Simulation summary

Compound & Symmetry & System & Functional & Remark & Result & observed \\
\hline
InPd$_{2}$CoSb & P-6m2, hexagonal & - & PET-OMat-S (machine-learned potential) & - & compression modulus 119 GPa & - \\
Al$_{2}$YbSe$_{4}$ & Cccm, orthorhombic & - & DFT (r2SCAN) & - & energy above the convex hull 5 meV per atom; cohesion energy 4.12 eV per atom; density ρ 5.14 g cm⁻³; energy of formation including the spin-orbit interaction -1.341 eV per atom & - \\
PdSc$_{3}$Ge$_{3}$ & C2/m, monoclinic & - & DFT (r2SCAN) & - & average imaginary part of the interband relative permittivity (800–2500 nm) 30 & - \\
SnGeO$_{3}$(0001) & R-3, rhombohedral & Sn-terminated, with 3 O beneath, from the bulk band edges & r2SCAN+rVV10 & - & surface ionisation energy 4.9 eV & - \\
amorphous Al45Sr27Si23Ba5 oxynitride with 32% N & - & - & r2SCAN+rVV10 & a learned potential made the glass & density ρ 3.61 g cm⁻³ & - \\
V$_{2}$BaF$_{7}$ & P2$_{1}$/c, monoclinic & - & r2SCAN+U & - & closest V–F contact distance 1.94 Å; closest Ba–F contact distance 2.61 Å & - \\
Pt$_{9}$Mn$_{2}$Nb & P4/mmm, tetragonal & - & DFT (r2SCAN) & metallic, and in good metals electrons carry most of the heat & B/G 2.47; longitudinal speed of sound 4.55 km/s; transverse sound velocity 2.33 km/s; mean sound velocity v$_{m}$ 2.61 km/s; T$_{Debye}$ 314 K; minimum lattice contribution to the thermal conductivity 0.83 W m⁻¹ K⁻¹ & - \\
Ru$_{5}$V$_{2}$SiB$_{2}$ & P4/mbm, tetragonal & - & r2SCAN + SOC & - & orbital moment per V atom (M ∥ c) -0.010 μB; orbital magnetic moment of vanadium with spins along the a axis -0.006 μB & - \\
YNa$_{3}$Cl$_{6}$ & R-3, rhombohedral & - & HSE06+BSE & - & E$_{b}$ (lowest direct exciton) 2.062 eV; spectral position of the lowest-energy bright exciton 5.204 eV; 589 nm refractive index with excitonic contributions included 1.784 & - \\
Bi$_{2}$ZnSr & I4/mmm, tetragonal & - & PBEsol + SOC & - & rms Fermi velocity √⟨v_F²⟩ 0.35 ×10⁶ m/s; ω$_{log}$ 6.3 meV; Allen–Dynes root-mean-square phonon frequency ω$_{2}$ 8.5 meV; EPC constant λ × second moment of the phonon energy ⟨ω²⟩ 29 meV²; median phonon energy weighted by α²F(ω)/ω 6.9 meV; phonon cutoff energy 19 meV & - \\
NaTlFeCl5 & C2/c & - & r2SCAN+U+rVV10 & - & modulus of the Fe atomic spin moment with SO coupling 3.90 μB & - \\
scheelite-type MoBaO$_{4}$ & I4$_{1}$/a, tetragonal & - & r2SCAN+D3, under hydrostatic pressure & - & compression modulus 65 GPa & bulk modulus = 56 GPa (scheelite, high-pressure synchrotron powder X-ray diffraction) \\
tetragonal MoSrO$_{4}$ & - & - & DFT (r2SCAN) & - & volume per atom 15 Å3/atom & volume = 14.64 Å³/atom (298 K, diffraction) \\
Rb2Pu2TiS6 & C2/m & - & hybrid DFT (HSE06) & - & calculated band gap E$_{g}$ 1.1 eV & - \\
wurtzite MgTe & - & substitutional Nb on the Mg site, 1 in 24 & WC & - & total magnetic moment per cell 3 μB; largest on-site spin moment 2.341 μB & - \\
MnB$_{4}$ & Pnnm, orthorhombic & +0.75% uniaxial strain along [001] & DFT (PBEsol) & - & net magnetization 0.1 Bohr magnetons per atom & - \\